{"formula": "MgCd3Te4", "sg": "Amm2", "case": "Te vacancy, site 2b at 0.5 0 0.62", "xc": "DD-RSH-CAM", "remark": "further charges may be stable", "transition level above valence band (+2/0) [eV]": 1.27, "transition level below conduction band (+2/0) [eV]": 1.11}
{"formula": "CeTe", "sg": "Fm-3m", "xc": "r2SCAN+rVV10", "magnetisation [T]": 0.23, "spin polarisation at Fermi level [%]": 48}
{"formula": "ordered W0.25Mo0.75C", "sg": "Pmm2, no. 25", "xc": "TM", "energy of formation [eV per atom]": -0.23}
{"formula": "Co1 Hf1 Zr2", "sg": "Cmcm, no. 63", "xc": "r2SCAN", "field gradient Vzz (Hf) [×10²¹ V/m²]": -2.77, "field gradient's asymmetry (Hf)": 0.65, "quadrupole coupling size (Hf) [MHz]": 226, "highest NQR line (Hf) [MHz]": 46.2, "field gradient Vzz (Zr) [×10²¹ V/m²]": -4.96, "field gradient's asymmetry (Zr)": 0.05}
{"formula": "InSe(0001) (P63/mmc) deposited on orthorhombic Cs2S3(110)", "xc": "r2SCAN+rVV10 with HSE06 band edges", "valence offset (film less substrate) [eV]": -1.04, "conduction offset (film less substrate) [eV]": -2.34}
{"formula": "titanium dioxide(B)", "sg": "C2/m, no. 12", "case": "under uniaxial strain of +1% in the [100] direction, other dimensions fixed", "xc": "HSE06", "calculated band gap [eV]": 4.34, "experiment": "TiO2 (TiO2 (B), C2/m): band gap = 3.0 eV (n-type)"}
{"formula": "La4 Ni2 O9", "sg": "P2/c, no. 13", "xc": "r2SCAN+U", "remark": "the magnetic order is undecided", "largest atomic moment [μB]": 1.48, "magnetisation [T]": 0.12, "lead of parallel spins over the best other order [meV per magnetic atom]": 0.0}
{"formula": "Cr1 Mg2 N3", "sg": "Cmc21, no. 36", "xc": "r2SCAN", "density [g/cm³]": 3.37, "energy above competing phases [meV/atom]": 26, "cohesive energy [eV/atom]": 4.40}
{"formula": "Se3 Te4 Y8 Zn1", "sg": "R-3m, no. 166", "xc": "r2SCAN+rVV10", "states at Fermi level with spin-orbit coupling [per eV per atom]": 0.48}
{"formula": "junction between BaSnO3 and Ba0.5Pb0.5HfO3 grown on BaSnO3(001)", "xc": "a dielectric-dependent hybrid + SOC", "hole barrier from the first layer into the second [eV]": -0.892, "calculated first layer's gap [eV]": 3.03, "calculated second layer's gap [eV]": 4.46}
{"formula": "S3 Ta1 Te1 Zr1", "sg": "P3m1, no. 156", "xc": "rVV10", "elastic constant C44 [GPa]": 5.91, "Poisson's ratio (Hill average)": 0.309}
{"formula": "Al1 O9 V3", "sg": "C2/c, no. 15", "case": "neutral O vacancy (Vac_O), Wyckoff site 8f, x = 0.17, y = 0.04, z = 0.85, O-rich chemical potential", "xc": "r2SCAN", "defect formation energy [eV]": 3.32}
{"formula": "potassium dithionate", "sg": "P321, no. 150", "xc": "r2SCAN", "volume [Å³ per atom]": 17.4, "experiment": "volume = 17.40 Å³/atom (diffraction)"}
{"formula": "Ag1 Rb2 S4 Ta1", "sg": "Fddd, no. 70", "xc": "r2SCAN+rVV10", "quadrupole coupling size (S) [MHz]": 8.31, "highest NQR line (S) [MHz]": 4.20}
{"formula": "copper(II) sulfate", "sg": "P21/m, no. 11", "xc": "r2SCAN+U+rVV10", "electrons per atom (filled shells, Cu 3d)": 9.2, "band centre from the valence band top (filled shells, Cu 3d) [eV]": -2.96, "electrons per atom (filled shells, S 3p)": 1.2, "band centre from the valence band top (filled shells, S 3p) [eV]": -6.49, "electrons per atom (filled shells, O 2p)": 4.9, "band centre from the valence band top (filled shells, O 2p) [eV]": -3.37}
{"formula": "MoTe2/WSe2 heterobilayer", "xc": "HSE06 with r2SCAN's spin-orbit shift", "calculated lower sheet's gap [eV]": 1.72, "calculated upper sheet's gap [eV]": 1.37}
{"formula": "ordered Ga0.6Al0.4P0.8Sb0.2", "sg": "R3m, no. 160", "xc": "PBEsol", "lowest optical phonon at the zone centre (negative if imaginary) [cm⁻¹]": 39.85, "reflectance at 589 nm [%]": 36.89, "refractive index at 589 nm": 4.055, "extinction coefficient at 589 nm": 0.384, "refractive index at 193 nm": 1.141, "extinction coefficient at 193 nm": 2.657}
{"formula": "B2 Ni2 Sc1", "sg": "I4/mmm, no. 139", "xc": "r2SCAN", "nearest neighbours (B–B) [Å]": 1.81, "nearest neighbours (Ni–B) [Å]": 2.12, "nearest neighbours (Sc–B) [Å]": 2.59}
{"formula": "Al1 Ni2 Pt1", "sg": "I-4m2, no. 119", "xc": "r2SCAN", "reflectance (450 nm) [%]": 59, "reflectance (550 nm) [%]": 63, "reflectance (633 nm) [%]": 65, "reflectance (650 nm) [%]": 65}
{"formula": "C2AS", "sg": "P21, no. 4", "xc": "HSE06", "electronic permittivity": 2.74, "refractive index": 1.66, "birefringence": 0.010, "reflectance below the gap": 0.061, "electronic polarisability [Å³ per formula unit]": 13.1, "experiment": "Ca2Al2SiO7 (gehlenite, P-421m): refractive index = 1.669 (at 589 nm), size of the birefringence = 0.011 (at 589 nm, approximate value)"}
{"formula": "Cd2 Hg1 Np1 O6", "sg": "R3, no. 146", "xc": "r2SCAN", "energy above hull [meV/atom]": 68, "cohesive energy [eV/atom]": 4.16, "density [g/cm³]": 8.85, "formation energy with spin-orbit coupling [eV/atom]": -1.783}
{"formula": "Ti4Co7Ge6", "sg": "Im-3m", "case": "In substituting for Ge, 1 in 12", "xc": "PBEsol", "substitution energy [eV]": 1.59}
{"formula": "NaCl-type yttrium antimonide", "xc": "r2SCAN", "net moment [μB per atom]": 0.00}
{"formula": "Bi1 O6 V1 Zn2", "sg": "P-1, no. 2", "xc": "r2SCAN", "hole mass (at 35° from the normal to the bc plane) [m_e]": 3.0, "hole mass (at 28° from c) [m_e]": 4.9, "hole mass (at 36° from the normal to the ac plane) [m_e]": 6.1}